First-principles data

formula	space group	case	theory	remark	calculated minimum vertical band gap [eV]	experiment
triclinic C8H8Fe2N8O4S2	No. 2	under 0.5 GPa	mTASK	doubtful: a label or description may not fit the structure that was computed	1.750	-
wurtzite cadmium sulphide	No. 186	under uniaxial strain of -1.5% in the [1-100] direction, other dimensions fixed	vdW-DF3-opt2	-	0.977	unstrained CdS (P63mc): band gap 2.42 eV